Crystal	Symmetry	measured	Functional	Remark	Result
hexagonal LuRbTe2	P6_3/mmc, #194	-	HSE06 hybrid DFT	-	calculated minimum direct energy gap 2.93 eV; calculated Eg (with SOC) 1.71 eV; calculated minimum direct band gap with spin-orbit coupling 2.58 eV
cubic Mg3PN	Pm-3m, #221	-	HSE06 hybrid DFT	-	calculated minimum direct energy gap 2.50 eV
LiGeSbSe3	P3m1	-	HSE06 hybrid DFT	-	calculated minimum direct energy gap 0.97 eV
tetragonal Sn2PdFeTa2	I-42d, #122	-	HSE06 hybrid DFT	-	calculated minimum direct energy gap 1.41 eV; calculated Eg (with SOC) 0.94 eV; calculated minimum direct band gap with spin-orbit coupling 1.33 eV
orthorhombic cesium lithium sulfate	Pnma, #62	-	RPBE	-	calculated minimum direct energy gap 5.05 eV
trigonal Ru2YbO6	P-31m, #162	-	HSE06 hybrid DFT	-	calculated minimum direct energy gap 1.02 eV
monoclinic SbP3O9	Cc, #9	-	HSE06 hybrid DFT	-	calculated minimum direct energy gap 6.13 eV; calculated Eg (with SOC) 5.97 eV; calculated minimum direct band gap with spin-orbit coupling 6.05 eV
monoclinic Mg2YSbN4	P2/c, #13	-	HSE06 hybrid DFT	-	calculated minimum direct energy gap 3.27 eV; calculated Eg (with SOC) 3.28 eV
CaSnI4	C2/m	-	HSE06 hybrid DFT	-	calculated minimum direct energy gap 2.92 eV; calculated Eg (with SOC) 2.63 eV; calculated minimum direct band gap with spin-orbit coupling 2.75 eV
monoclinic Zr2MnTl2S6	C2/m, #12	-	r2SCAN+rVV10	-	calculated minimum direct energy gap 1.24 eV; calculated Eg (with SOC) 1.16 eV
rhombohedral RbNiSe2O8	R-3, #148	-	r2SCAN+U	-	calculated minimum direct energy gap 0.87 eV
tetragonal In3K5F14	P4/mnc, #128	-	HSE06 hybrid DFT	-	calculated minimum direct energy gap 7.03 eV; calculated Eg (with SOC) 7.03 eV
Ni3MoO4(TeO3)2	P212121	-	r2SCAN+U	-	calculated minimum direct energy gap 3.15 eV; calculated Eg (with SOC) 3.11 eV
monoclinic Sn2PaNa3Se6	C2/m, #12	-	HSE06 hybrid DFT	-	calculated minimum direct energy gap 1.80 eV; calculated Eg (with SOC) 1.61 eV; calculated minimum direct band gap with spin-orbit coupling 1.66 eV
monoclinic Cu2GeTeSe2	Cc, #9	-	HSE06 hybrid DFT	-	calculated minimum direct energy gap 0.73 eV; calculated Eg (with SOC) 0.62 eV
monoclinic monocalcium aluminate	P2_1, #4	-	HSE06 hybrid DFT	-	calculated minimum direct energy gap 6.12 eV
orthorhombic CdTlK2F5	Immm, #71	-	HSE06 hybrid DFT	-	calculated minimum direct energy gap 6.16 eV; calculated Eg (with SOC) 5.76 eV; calculated minimum direct band gap with spin-orbit coupling 5.88 eV
orthorhombic platinum diphosphide	Pnnm, #58	-	HSE06 hybrid DFT	-	calculated minimum direct energy gap 1.69 eV; calculated Eg (with SOC) 0.50 eV; calculated minimum direct band gap with spin-orbit coupling 1.65 eV
triclinic C6H6O8N4	P-1, #2	-	HSE06 hybrid DFT	-	calculated minimum direct energy gap 4.63 eV
tetragonal GaBe2CuTe4	I-42m, #121	-	HSE06 hybrid DFT	-	calculated minimum direct energy gap 2.30 eV; calculated Eg (with SOC) 1.36 eV
orthorhombic Al2MnBO6	Pnma, #62	-	HSE06 hybrid DFT	-	calculated minimum direct energy gap 3.28 eV; crystal density 4.13 g cm⁻³; ΔE vs. competing phases 22 meV per atom
monoclinic Hg2K2TeO6	C2/m, #12	-	r2SCAN meta-GGA	-	calculated minimum direct energy gap 1.02 eV; calculated Eg (with SOC) 1.00 eV
Sn2S3	P21/m	Sn2S3 (Pnma): band gap 1.09 eV	r2SCAN+rVV10	-	calculated minimum direct energy gap 0.81 eV; calculated Eg (with SOC) 0.54 eV
tetragonal NbZrMnO6	P4_2nm, #102	-	HSE06 hybrid DFT	-	calculated minimum direct energy gap 2.89 eV
rhombohedral GaNi2SbO6	R3, #146	-	HSE06 hybrid DFT	-	calculated minimum direct energy gap 3.18 eV; calculated Eg (with SOC) 3.14 eV
triclinic ordered Hf0.5Ti0.5O2	P1, #1	Hf0.5Ti0.5O2 (orthorhombic, Pbcn): optical gap 3.42 eV (film, annealed, indirect allowed transition, XPS Hf:Ti 0.38:0.62, optical absorption)	GW (G₀W₀@r2SCAN)	-	calculated minimum direct energy gap 4.89 eV; Z(VBM) 0.75; quasiparticle weight at the conduction band minimum 0.74; calculated Eg (with SOC) 4.89 eV; calculated minimum direct band gap with spin-orbit coupling 4.89 eV
orthorhombic ZnFr2Se2	Ibam, #72	-	HSE06 hybrid DFT	-	calculated minimum direct energy gap 2.85 eV; calculated Eg (with SOC) 2.62 eV; calculated minimum direct band gap with spin-orbit coupling 2.69 eV
NdN	P63mc	-	HSE06 hybrid DFT	4f levels left out	calculated minimum direct energy gap 2.57 eV; calculated Eg (with SOC) 2.27 eV
C10H14O3S2	P21	-	HSE06 hybrid DFT	-	calculated minimum direct energy gap 3.81 eV; calculated Eg (with SOC) 3.63 eV
BiSbTeSe2	R3m	BiSbTeSe2 (alloy, R-3m): band gap 0.16 eV (300 K, onset of infrared transmittance); BiSbTeSe2 (tetradymite solid solution, R-3m): band gap 0.3 eV (77 K, scanning tunneling spectroscopy)	HSE06 hybrid DFT	-	calculated minimum direct energy gap 0.73 eV; calculated Eg (with SOC) 0.08 eV; calculated minimum direct band gap with spin-orbit coupling 0.08 eV
rock-salt strontium sulfide	Fm-3m, #225	smallest direct gap 4.83 eV (NaCl structure, 2 K, at X), band gap 4.1 eV, density 3.67 g/cm³ (cubic, theoretical density)	HSE06+D3	-	calculated minimum direct energy gap 3.88 eV; calculated Eg (with SOC) 3.31 eV; crystal density 3.80 g cm⁻³; ΔE vs. competing phases -386 meV per atom
Na3LaCe2S6	C2/m	-	HSE06 hybrid DFT	-	calculated minimum direct energy gap 2.88 eV